r2SCAN + SOC gives p-type conduction in LaCuS2 (space group P2_1/c) a peak relaxation-time-normalized power factor at 300 K with S at least 100 μV K⁻¹ in absolute value of 4.5 ×10¹⁰ W/(m K² s) and a peak relaxation-time-normalized power factor at 600 K with S at least 100 μV K⁻¹ in absolute value of 15 ×10¹⁰ W/(m K² s). r²SCAN predicts that ordered Hf0.5Zr0.5Ag2 (space group P4/mmm) (remark: elastically unstable) has an elastic constant C11 of 133 GPa, an elastic constant C12 of 143 GPa, an elastic constant C13 of 98.8 GPa, an elastic constant C33 of 181 GPa, an elastic constant C44 of 60.7 GPa and an elastic constant C66 of 98.2 GPa. r²SCAN gives RbLaF4 (space group Pnma) a computed minimum vertical gap between the valence and conduction bands of 7.13 eV. HSE gives Ag6NbF12 (space group R-3) a computed E_g (one spin channel) of 3.20 eV. r2SCAN+rVV10 gives AlB2-type YbSi2(10-11) on top of orthorhombic InS(100) (remark: this method failed a lab check: work of separation) an interfacial work of separation of 0.861 J/m². HSE gives Cs3B6H12Se4Br (space group P6_3mc) an electronic contribution to the dielectric constant of 3.04, a RI of 1.74, a birefringence magnitude of 0.000, a sub-gap reflectivity R of 0.074 and an α_e of 42.8 Å³ per formula unit. r²SCAN gives ordered Mg0.25Zn0.75S (space group P-43m) (calculated at 600 K) a median heat-carrier MFP of 110 nm, a median velocity of the phonons responsible for heat conduction of 2.9 km/s and a median lifetime of heat-carrying phonons of 38 ps. r²SCAN predicts that TbAl2Si2 (space group P-3m1) has a superconducting transition temperature for μ* = 0.10 without 4f moments of 0.00 K and a superconducting transition temperature for μ* = 0.16 without 4f moments of 0.00 K. r2SCAN+U gives SrCu3O4 (space group Pm-3n) a modulus of the copper nuclear quadrupole coupling e²Qq/h of 24.2 MHz, a max. NQR freq. (Cu) of 12.1 MHz, an electric field gradient V_zz at O of -12.2 ×10²¹ V/m², an EFG asymmetry (O) of 0.12, a modulus of the oxygen nuclear quadrupole coupling e²Qq/h of 7.54 MHz and a max. NQR freq. (O) of 2.25 MHz. HSE predicts that ScSbNi2O6 (space group R3) (ε_biax = -1% in the (11-20) plane) (remark: not the ground state) has a largest local spin magnetic moment μ_spin of 1.739 μB, an elastic strain energy of 2.214 meV atom⁻¹ and a mean biaxial stress (tension positive) of -3.314 GPa. In experiments on unstrained ScSbNi2O6 (trigonal corundum-related Ni3TeO6 type, R3), the ordered moment is 1.87 μB (for Ni, 1.7 K, neutron powder diffraction). r2SCAN with HSE06 band edges gives a Cd-on-Ga antisite in AgCd2GaS4 (space group I-42m) (at the chemical potential limit most favorable to the defect) a ΔE_f(q = +1) with the Fermi energy at the VBM of 1.72 eV, a ΔE_f(q = 0) with the Fermi energy at the VBM of 1.56 eV and a ΔE_f(q = -1) with the Fermi energy at the VBM of 1.74 eV. r2SCAN+rVV10 predicts that Rb3ThNp3Se8 (space group C2/m) has a μ_0M of 0.27 T.